## Sc2ZrRu3Ge3 (Amm2)
r2SCAN results
elastic constant C44: 94.3 GPa
elastic constant C55: 114 GPa
elastic constant C66: 112 GPa

## C6H18N8O6S2 (P-1, triclinic)
r2SCAN+D4 results
calculated E_g^dir: 3.352 eV

## cubic TiN (100)/tetragonal Sr2TiO4 (001)
r2SCAN+rVV10 results
shortest distance across the interface: 1.91 Å
interfacial dipole energy: 1.36 eV

## AgPtTi (I4mm, tetragonal)
r2SCAN results
calculated band gap E_g: 0.00 eV

## DyH2I (R-3m, rhombohedral)
r2SCAN+rVV10 results
m_e*: 1.20 m_0

## H10Mg3Rb4 (Cmce, orthorhombic)
r2SCAN results
m_e*: 0.57 m_0

## CdMgSe6Zn4 (P3m1, trigonal)
PET-OMAD-S (machine-learned potential) results
single-crystal elastic constant C44: 17.18 GPa
Hill-averaged Poisson ratio: 0.333
longitudinal acoustic velocity (polycrystalline average): 4.082 km s⁻¹
transverse wave speed c_T in a polycrystalline solid: 2.043 km s⁻¹
θ_D from elastic constants: 236.8 K

## CuGa2Ti6 (P-62m, hexagonal), neutral Ti vacancy (VTi) (12-fold site), 27-atom cell, from the pure elements
PBEsol results
E_form: 2.41 eV

## ordered Mg0.25Cd0.75Te (P-43m, cubic), conduction-band electrons
PBEsol on HSE06 bands with spin–orbit coupling results
m*_DOS (all valleys, 300 K): 0.13 m_0
effective density of states (300 K): 0.11 ×10¹⁹ per cm³
modeled Seebeck coefficient at a carrier concentration of 1 × 10¹⁸ cm⁻³ and 300 K: -220 uV/K
PF_max (model, 300 K): 7.2 μW/(cm K²)
ion-clamped dielectric constant: 6.50
ε_s: 9.3

## CZTS (Cu2ZnSnS4) (P-42c, tetragonal)
r2SCAN results
lowest zone-center optical phonon frequency (negative if imaginary): 66.72 1/cm
isotropic average of the lattice thermal conductivity tensor at 300 K: 9.171 W/m·K
κ_lat ⊥ c at 300 K: 9.140 W/m·K
c-axis lattice thermal conductivity at 300 K: 9.231 W/m·K
κ_l,avg (300 K, no isotope scattering): 9.266 W/m·K
experiment: Cu2ZnSnS4 (I-4): thermal conductivity = 5.1 W/(m K) (single crystal, 295 K, 3-omega method)

## CeLi2S4Sb (Imma, orthorhombic)
r2SCAN results
heat of formation: -1.38 eV/atom

## AlCd2NaS4 (I-42m, tetragonal), on the lattice of AgCd2AlS4
AM05 results
calculated band gap E_g: 2.32 eV

## InGaIrO6 (P-31c), at 600 K
r2SCAN results
median mean free path of heat-carrying phonons: 26 nm
thermal-conductivity-weighted median phonon group velocity: 2.8 km s⁻¹
median phonon lifetime (heat-carrying modes): 9.1 ps

## F4FrLa (Pnma, orthorhombic)
r2SCAN results
remark: without LO-TO splitting
ω_max(Γ): 403 1/cm

## ordered Cd0.5Zn0.5Te (Cm, monoclinic), H interstitial defect (H_{i})
HSE06 results
(-/+) level relative to the valence band maximum: 1.01 eV
(-/+) level's depth below the conduction band minimum: 0.83 eV

## HfMgO6Y2 (P21/c, monoclinic)
r2SCAN shifted to the HSE06 gap results
principal index of refraction at λ = 589 nm with vibration direction 19° from c: 1.95
index of refraction for b-polarized light (589 nm): 1.99
index of refraction at 14° to the a-axis for a wavelength of 589 nm: 2.00